DFT results

Experiment gives Mn2SiO4 (Pnma) a heat capacity of 129.9 J/(mol K) (298.15 K, evaluated table of thermochemical data). We ran r²SCAN+U, quasi-harmonic to first order, at constant pressure, with the electrons' part, if any on tephroite (manganese(II) orthosilicate) (Mn2SiO4) and found that its isobaric heat capacity Cp at 300 K from r2SCAN with a Hubbard U correction is 128.8 J/(mol K).

When Cs3NiO3 [P21/c, monoclinic] is calculated with r²SCAN+U, quasi-harmonic to first order, at constant pressure, with the electrons' part, if any, the isobaric heat capacity Cp at 300 K from r2SCAN with a Hubbard U correction is 160.3 J/(mol K).

When Zn5Be4Fe3Si6O24 [P1, triclinic] is calculated with r²SCAN+U, quasi-harmonic to first order, at constant pressure, with the electrons' part, if any, the isobaric heat capacity Cp at 300 K from r2SCAN with a Hubbard U correction is 693 J/(mol K).

When ilmenite-type manganese metastannate (MnSnO3) is calculated with r²SCAN+U, quasi-harmonic to first order, at constant pressure, with the electrons' part, if any, the isobaric heat capacity Cp at 300 K from r2SCAN with a Hubbard U correction is 99.0 J/(mol K).

When CuMnVO4 [Cmcm] is calculated with r²SCAN+U+rVV10, quasi-harmonic to first order, at constant pressure, with the electrons' part, if any, the isobaric heat capacity Cp at 300 K from r2SCAN with a Hubbard U correction is 138.6 J/(mol K).

As measured, MnFe2O4 (Fd-3m) has a heat capacity of 149.6 J/(mol K) (300 K). When spinel MnFe2O4 [Fd-3m] is calculated with r²SCAN+U, quasi-harmonic to first order, at constant pressure, with the electrons' part, if any, the isobaric heat capacity Cp at 300 K from r2SCAN with a Hubbard U correction is 138.6 J/(mol K).

When Li4Cr5Ti3O16 [Cm, monoclinic] is calculated with r²SCAN+U, quasi-harmonic to first order, at constant pressure, with the electrons' part, if any, the isobaric heat capacity Cp at 300 K from r2SCAN with a Hubbard U correction is 515 J/(mol K).

We ran r²SCAN+U, quasi-harmonic to first order, at constant pressure, with the electrons' part, if any on CaNiMnO4 [Pmc21, orthorhombic] and found that its isobaric heat capacity Cp at 300 K from r2SCAN with a Hubbard U correction is 135.1 J/(mol K).

We ran r²SCAN+U, quasi-harmonic to first order, at constant pressure, with the electrons' part, if any on NiGeF6 [R-3] and found that its isobaric heat capacity Cp at 300 K from r2SCAN with a Hubbard U correction is 161.6 J/(mol K).

We ran r²SCAN+U, quasi-harmonic to first order, at constant pressure, with the electrons' part, if any on sodium ozonide (NaO3) [Imm2, orthorhombic] and found that its isobaric heat capacity Cp at 300 K from r2SCAN with a Hubbard U correction is 81.6 J/(mol K).

When FeCrTeO6 [P42nm, tetragonal] is calculated with r²SCAN+U, quasi-harmonic to first order, at constant pressure, with the electrons' part, if any, the isobaric heat capacity Cp at 300 K from r2SCAN with a Hubbard U correction is 162.0 J/(mol K).

We ran r²SCAN+U, quasi-harmonic to first order, at constant pressure, with the electrons' part, if any on CrGeO4 [I41md, tetragonal] and found that its isobaric heat capacity Cp at 300 K from r2SCAN with a Hubbard U correction is 106.2 J/(mol K).

When Rb2Mn3Br8 [R-3m, rhombohedral] is calculated with r²SCAN+U+rVV10, quasi-harmonic to first order, at constant pressure, with the electrons' part, if any, the isobaric heat capacity Cp at 300 K from r2SCAN with a Hubbard U correction is 322 J/(mol K).

We ran r²SCAN+U, quasi-harmonic to first order, at constant pressure, with the electrons' part, if any on Ruddlesden-Popper Sr3Fe2O6 and found that its isobaric heat capacity Cp at 300 K from r2SCAN with a Hubbard U correction is 233 J/(mol K).

When MgAl2TiO6 [R3, rhombohedral] is calculated with r²SCAN+U, quasi-harmonic to first order, at constant pressure, with the electrons' part, if any, the isobaric heat capacity Cp at 300 K from r2SCAN with a Hubbard U correction is 174 J/(mol K).

When Ti2VO4 [Cmmm, orthorhombic] is calculated with r²SCAN+U, quasi-harmonic to first order, at constant pressure, with the electrons' part, if any, the isobaric heat capacity Cp at 300 K from r2SCAN with a Hubbard U correction is 135.8 J/(mol K).

We ran r²SCAN+U, quasi-harmonic to first order, at constant pressure, with the electrons' part, if any on Mn2TiO6 [P-31m, trigonal] and found that its isobaric heat capacity Cp at 300 K from r2SCAN with a Hubbard U correction is 161.1 J/(mol K).

We ran r²SCAN+U, quasi-harmonic to first order, at constant pressure, with the electrons' part, if any on AlTi(BO3)2 [P2/c, monoclinic] and found that its isobaric heat capacity Cp at 300 K from r2SCAN with a Hubbard U correction is 149 J/(mol K).

When Er2Mo2O7 [P21] is calculated with r²SCAN+U, quasi-harmonic to first order, at constant pressure, with the electrons' part, if any, the isobaric heat capacity Cp at 300 K from r2SCAN with a Hubbard U correction is 217 J/(mol K).

When NiAsO3 [P-31m] is calculated with r²SCAN+U, quasi-harmonic to first order, at constant pressure, with the electrons' part, if any, the isobaric heat capacity Cp at 300 K from r2SCAN with a Hubbard U correction is 93.5 J/(mol K).

In the lab, Mn2TiO4 (phase not stated) shows a heat capacity of 144.59 J/(mol K) (298 K). We ran r²SCAN+U, quasi-harmonic to first order, at constant pressure, with the electrons' part, if any on tetragonal spinel manganese orthotitanate (Mn2TiO4) and found that its isobaric heat capacity Cp at 300 K from r2SCAN with a Hubbard U correction is 140.0 J/(mol K).

When indium manganite (MnInO3) [P63cm, hexagonal] is calculated with r²SCAN+U, quasi-harmonic to first order, at constant pressure, with the electrons' part, if any, the isobaric heat capacity Cp at 300 K from r2SCAN with a Hubbard U correction is 98.5 J/(mol K).

We ran r²SCAN+U, quasi-harmonic to first order, at constant pressure, with the electrons' part, if any on tetragonal PbVO3 and found that its isobaric heat capacity Cp at 300 K from r2SCAN with a Hubbard U correction is 100.0 J/(mol K).

When scheelite-type lutetium orthovanadate (LuVO4) is calculated with r²SCAN+U, quasi-harmonic to first order, at constant pressure, with the electrons' part, if any, the isobaric heat capacity Cp at 300 K from r2SCAN with a Hubbard U correction is 111.6 J/(mol K).

When calcite-type ferric borate (FeBO3) is calculated with r²SCAN+U, quasi-harmonic to first order, at constant pressure, with the electrons' part, if any, the isobaric heat capacity Cp at 300 K from r2SCAN with a Hubbard U correction is 78.5 J/(mol K).

When Cu3MgV4O14 [P1, triclinic] is calculated with r²SCAN+U, quasi-harmonic to first order, at constant pressure, with the electrons' part, if any, the isobaric heat capacity Cp at 300 K from r2SCAN with a Hubbard U correction is 403 J/(mol K).

When BaTm2NiO5 [Immm, orthorhombic] is calculated with r²SCAN+U, quasi-harmonic to first order, at constant pressure, with the electrons' part, if any, the isobaric heat capacity Cp at 300 K from r2SCAN with a Hubbard U correction is 190.8 J/(mol K).